Simulation summary

CaScBO4 in Pnma | an estimate of Ce³⁺'s light (PBEsol ΔSCF and a learned potential's force constants) | estimated ΔE_Stokes(Ce³⁺) 0.37 eV | estimated PL linewidth of each Ce(III) doublet component at room temperature 252 meV
β-yttrium disilicate in C2/m | an estimate of Ce³⁺'s light (r²SCAN+U ΔSCF and a learned potential's force constants) | estimated ΔE_Stokes(Ce³⁺) 0.20 eV | estimated PL linewidth of each Ce(III) doublet component at room temperature 189 meV